When zinc-blende ZnTe (pressurized to 0.5 GPa) is calculated with DFT (PBEsol), the compression modulus is 54 GPa. When ZnTe (F-43m) at ambient pressure is measured, the bulk modulus is 51 GPa.
We ran r2SCAN with spin-orbit coupling on Ge3IrSr (I4mm) and found that its r2SCAN mean spin splitting at EF is 167 meV.